Computed values

Compound, Symmetry, Case, Method, Remark, Result, measured
MoSi₂C₃, Imm2, -, LAK, doubtful: it includes the strain energy of another functional's geometry, E_form 0.21 eV atom⁻¹, -
Rb4Ba3Bi(CO3)4SeF3, Pmm2, -, rev-vdW-DF2, -, density ρ 4.10 g/cm³; energy above the lowest-energy combination of other phases 49 meV per atom, -
ordered Ba₁.₅Sr₀.₅Pt, C2/m, -, r2SCAN+rVV10, -, D(E_F) 0.42 per eV per atom, -
HfTiNi2Si2, R3m, -, r2SCAN, -, direction-averaged hole mass m_h (harmonic mean) 0.825 m₀, -
Sr2MgNpO6, P21/c, -, r2SCAN shifted to the HSE06 gap, -, refractive index n_b at 589 nm 1.99; refractive index at 589 nm at 15° to the c axis 1.99; refractive index for 589 nm light polarised at an angle of 20° to the a-axis 2.01, -
Hf₄TaNb₂C₇, Cm, -, PBEsol, -, density of states within about 0.4 eV of the Fermi energy 0.264 states/eV per atom; mixing energy relative to Hf₄Nb₃C₇ and Hf₄Ta₃C₇ in the C2/m structure -0.765 meV per atom, -
ordered Hf₀.₅Zr₀.₅S₁.₇₅Se₀.₂₅, P3m1, -1% uniaxial strain along [0001], r2SCAN, -, average electron effective mass 0.68 m₀, -
GaB₃N₃As, R3m, -, r2SCAN, -, E_form -0.30 eV atom⁻¹, -
Ni₀.₆₃Ir₀.₂₈P₀.₀₉ amorphous alloy, -, -, r2SCAN, a learned potential made the glass; some cells are partly ordered; not converged, absolute Seebeck coefficient at 300 K 3.1 μV/K, -
Ba2As, I4/mmm, "(001) surface, ending in Ba over As", r2SCAN+rVV10, -, outward relaxation of surface Ba atoms relative to the slab center 0.00 Å, -
La2MgRh4Sb3, P-4m2, -, r2SCAN, -, (ρλ)_max (worst transport axis) 55.1 ×10⁻¹⁶ Ω m², -
"a-Si–Te–Se (30 at.% Si, 50 at.% Te and 20 at.% Se)", -, -, r2SCAN+rVV10, a learned potential made the glass, density ρ 4.24 g/cm³, -
ordered Ga₁.₅Al₁.₅O₄(001) surface, Cm, -, r2SCAN, may be polar, surface energy γ 0.92 J m-2, -
HfNbMo₄, F-43m, -, r2SCAN, -, D(E_F) 0.56 per eV per atom, -
Pd₇Cu₄Zn, P-3m1, -, r2SCAN, -, unscreened free-carrier plasma energy ħω_p 4.23 eV; lowest unscreened intraband plasma energy over electric-field directions 3.88 eV; localized surface plasmon resonance quality factor −ε_1/ε_2 at 633 nm 0.50; α_s (opaque sample) 35 %; luminous transmittance T_lum for a 10 nm thin film 27 %; hyperbolic spectral bandwidth Δ(ħω) 0.00 eV, -
C₆H₁₀Cu₂N₂₀(010) surface, P2₁/c, "H-terminated, with NH₂ beneath, from the bulk band edges", HSE06, -, surface EA 3.55 eV, -
rocksalt magnesium monoxide, -, gallium-for-magnesium substitution (Ga_Mg), HSE06, -, (+1/−1) CTL above the VBM 5.68 eV; (+1/−1) CTL below the CBM 0.86 eV, -
In₂Al₄N₅As, Cm, -, PET-OMat-S (machine-learned potential), -, G_VRH 63.32 GPa; Hill Young's modulus E_H 163.5 GPa; highest Gamma-point phonon wavenumber of the calculated cell 726.6 cm⁻¹; isotropic Poisson ratio (VRH) 0.291; empirically estimated Vickers hardness 9.562 GPa; polycrystalline P-wave velocity 6.695 km s⁻¹, -
C₇H₈ClN₃O₄, Cc, -, r2SCAN+rVV10, -, principal EFG component V_zz at the Cl site 36.1 ×10²¹ V/m²; quadrupole asymmetry parameter for chlorine 0.02; magnitude of C_Q(Cl) 71.3 MHz; highest nuclear quadrupole resonance frequency of chlorine 35.7 MHz, -
antimony dioxide (SbO₂), C2/c, on the lattice of BiO2, evGW0@r2SCAN, -, theoretical minimum direct band gap 3.369 eV, "unstrained SbO2 (Pna21): band gap = 3.26 eV (powder, UV-vis absorption at room temperature)"
Ni(111) on CaWO4(001) (scheelite structure), -, -, r2SCAN+rVV10, this method failed a lab check: a work of adhesion's change between two substrates, ideal work of separation (W_sep) 0.860 J m-2; adhesion work (no more than twice the surface energy of the metal) 0.859 J m-2; Young–Dupré contact angle 131 deg, -
ordered Mg₀.₇₅Cd₀.₂₅Po, P-43m, -, r2SCAN+rVV10, -, theoretical min. direct gap 1.22 eV; theoretical fundamental gap including spin–orbit effects 0.51 eV, -
BaCaSbH, P63mc, -, MACE-MPA-0 (machine-learned potential), -, c44 21.64 GPa; isotropic Poisson ratio (VRH) 0.258; polycrystalline P-wave velocity 3.594 km s⁻¹; shear sound speed (polycrystalline) 2.052 km s⁻¹; elastic Debye temperature θ_D 211.9 K, -
Te in place of N at the interface of AlN on GaN(0001), -, 2.85×10¹⁴ per cm², HSE06, -, dopant energy at the interface relative to that in bulk GaN -0.01 eV; dopant energy at the interface relative to that in bulk AlN -1.13 eV; solute energy within AlN referenced to that within GaN 1.13 eV, -
Y₆SnTe₃S₂, C2/m, -, r2SCAN+rVV10, -, E_form -1.71 eV atom⁻¹, -
Mg2ZnAl2, P4/mbm, -, r2SCAN, -, real part of the relative permittivity at 633 nm -29; imaginary relative permittivity (2nk) at 633 nm 37, -
Cs10O3Br4, I4/mmm, -, r2SCAN with spin–orbit coupling, -, spin splitting of the valence band 0.00 meV; k-linear spin-splitting coefficient of the valence band 0.00 eV Å; SOC-induced conduction-band spin splitting 0.00 meV; spin-splitting parameter α of the conduction band 0.00 eV Å, -
Sr2EuCu2NbO8, I4/mcm, -, r2SCAN, -, saturation magnetic polarisation J_s 0.40 T, -
SrAl₂Si₂, P-3m1, -, r2SCAN, -, bulk modulus 64 GPa, "bulk modulus = 64 GPa (alpha, trigonal CaAl2Si2-type, powder, 300 K, high-pressure synchrotron XRPD)"
Y₃Zn₄Sn₂, C2/m, -, r2SCAN, -, L* 75; CIELAB a* 2; b* coordinate in CIELAB colour space 3; CIELAB chroma C* 4, -
Ac₃UO₆Cl₃, P6₃/m, -, r2SCAN, -, energy above the convex hull 0.0 meV per atom; cohesive energy of the solid 6.35 eV atom⁻¹; density ρ 7.76 g/cm³; SOC-corrected formation energy -3.523 eV atom⁻¹, -
lanthanum lutetium oxide (LaLuO₃), R-3, -, PBEsol, -, cell volume per atom 15.2 Å³/atom, -